DFT results

[DFT-PBEsol] CoIr [I41/amd, tetragonal]: bulk modulus B = 313 GPa
[DFT-PBEsol] AgLuOSe [P4/nmm, tetragonal]: bulk modulus B = 90 GPa
[DFT-PBEsol] TlWCl6 [F-43m, cubic]: bulk modulus B = 13 GPa
[r²SCAN+rVV10] NbKrF7 [P21/c, monoclinic]: bulk modulus B = 13 GPa
[MACE-MPA-0 (machine-learned potential)] Ru2CoNb3Si3 [Amm2, orthorhombic]: bulk modulus B = 211 GPa
[DFT-r2SCAN] IrRhNi [C2/m, monoclinic]: bulk modulus B = 266 GPa
[DFT-r2SCAN] LaPdPtGe2 [P4/nmm]: bulk modulus B = 129 GPa
[r²SCAN+rVV10] La5AsSe4 [I4/mmm, tetragonal]: bulk modulus B = 75 GPa
[rev-vdW-DF2] rock-salt burnt lime [Fm-3m, cubic]: bulk modulus B = 112 GPa [observed: bulk modulus = 110 GPa (rocksalt (B1), approximate value)]
[DFT-r2SCAN] Zn2GeF8 [C2/m, monoclinic]: bulk modulus B = 81 GPa
[DFT-r2SCAN] CuAg3S2 [I41/a, tetragonal]: bulk modulus B = 43 GPa
[MACE-MPA-0 (machine-learned potential)] AgCrTi2 [P4/mmm, tetragonal], in the Zr2CrAg lattice (remark: doubtful: it relaxed to a cell whose proportions differ from the given one's by over 8%): bulk modulus B = 38 GPa
[SevenNet-0 (machine-learned potential)] CaCsCO3F [P-6m2, hexagonal]: bulk modulus B = 47 GPa
[DFT-r2SCAN] In2Y2Ca [P4/mbm, tetragonal]: bulk modulus B = 52 GPa
[DFT-r2SCAN] SrCa(O2)2 [C2]: bulk modulus B = 86 GPa
[DFT-r2SCAN] Sc2Y3S7 [Cm, monoclinic]: bulk modulus B = 86 GPa
[DFT-r2SCAN] CuPdO2 [Pmna]: bulk modulus B = 174 GPa
[DFT (LDA)] Zr6FeBi2 [P-62m]: bulk modulus B = 121 GPa
[DFT-r2SCAN] CoNi2S6 [Pnnm, orthorhombic]: bulk modulus B = 99 GPa
[vdW-DF-cx] Zn2SrO3 [Immm, orthorhombic]: bulk modulus B = 127 GPa
[DFT-PBEsol] inverse spinel magnesium ferrite [Imma, orthorhombic]: bulk modulus B = 161 GPa [observed: MgFe2O4 (inverse spinel, Fd-3m): bulk modulus = 182 GPa (powder)]
[DFT (LDA)] AlCo4Pt4 [I4/mmm, tetragonal]: bulk modulus B = 235 GPa
[PET-OMat-S (machine-learned potential)] TaGeAs [I4mm]: bulk modulus B = 138 GPa
[DFT-r2SCAN] half-Heusler lanthanum platinum bismuthide: bulk modulus B = 85 GPa
[r²SCAN+rVV10] C3H6BiN9O [P21/c]: bulk modulus B = 20 GPa
[DFT-r2SCAN] Y2Ca2TeSe3 [I4/mmm, tetragonal]: bulk modulus B = 63 GPa
[DFT-r2SCAN] CuLaSrSbO6 [Pc, monoclinic]: bulk modulus B = 123 GPa
[DFT-r2SCAN] SrHfO3 [Pnma]: bulk modulus B = 167 GPa
[DFT-r2SCAN] Sr2F5 [Ibam]: bulk modulus B = 75 GPa
[DFT-HSE06] CrMnY4Mg2B2 [I4/mmm, tetragonal]: bulk modulus B = 63 GPa
[PET-MAD-S 1.6 (machine-learned potential)] CdAu2SiS3Te [Cm, monoclinic]: bulk modulus B = 36 GPa
[r²SCAN+rVV10] Ni(SCN)2 [C2/m]: bulk modulus B = 30 GPa [observed: bulk modulus = 15.6 GPa (295 K, neutron powder diffraction to 6.7 kbar)]